[r²SCAN+rVV10] monoclinic TcCd₂I₈ in C2/m, #12: number of electrons in occupied 4d states per Cd atom = 10, occupied Cd 4d band center relative to the valence band maximum = -8.12 eV, number of electrons in occupied 4d states per Tc atom = 5.5, occupied Tc 4d band center relative to the valence band maximum = -3.02 eV, number of electrons in occupied 5p states per I atom = 5.3, occupied I 5p band center relative to the valence band maximum = -1.87 eV
[r²SCAN+rVV10] Fd3̄m ZnFe₂O₄ (110)/Fd3̄m Mg₂GeO₄ (110): separation work = 4.05 J m-2, minimum atom–atom distance between film and substrate = 1.76 angstrom, dipole-induced potential shift at the interface = 0.00332 eV
[HSE06] monoclinic WCrSr₂O₆ in P2₁/c, #14: calculated band gap = 0.4 eV
[r²SCAN+rVV10 shifted to the HSE06 gap] triclinic C₁₂H₁₇ClO₃ in P1̄, #2: photon energy hν at the 1 per micron onset of direct absorption = 5.28 eV, calculated E_onset − E_g = 0.05 eV, photon energy hν at the 10 per micron onset of direct absorption = 7.14 eV, 589 nm absorption coefficient due to k-conserving transitions = 0.00 per μm, ideal solar cell efficiency for a 0.5 μm thick absorber with direct absorption only = 0.0 %
[r2SCAN] Ba2AgAu2 in C2/m: density of states at the Fermi energy including spin-orbit interaction = 0.51 per eV per atom
[HSE06] orthorhombic barium orthosilicate: high-frequency dielectric constant = 3.22, refractive index n = 1.79, birefringence = 0.029, normal-incidence reflectance below the band gap = 0.081, optical polarizability = 11.4 Å³ per formula unit [measured: refractive index 1.81 (at 589 nm, least principal value, immersion)]
[r²SCAN+U] CeMnCl3F3 in Cc: calculated band gap = 0.1 eV
[r²SCAN+U and HSE06] Na4NiTeO6 in P-1: ε_s = 10
[r²SCAN+rVV10 shifted to the HSE06 gap] triclinic C₃₆H₂₂F₁₀ in P1̄, #2: photon energy hν at the 10 per micron onset of direct absorption = 2.32 eV, ideal solar cell efficiency for a 0.5 μm thick absorber with direct absorption only = 18.2 %
[LDA] trigonal Mo₂STe₃ in P3̄m1, #164, P3m1 order with 14% unlike pairs: mean atomic volume = 22 A^3/atom
[r²SCAN+U+rVV10] monoclinic TiPuCl₆ in C2/m, #12: net magnetization = 0.8 Bohr magnetons per atom
[HSE06] Y2Mo3O12 in P-421m, interstitial O (remark: further charges may be stable): (2+/0) transition level above the valence band = 1.14 eV, (2+/0) transition level below the conduction band = 3.89 eV, (0/2-) transition level above the valence band = 3.27 eV, (0/2-) transition level below the conduction band = 1.76 eV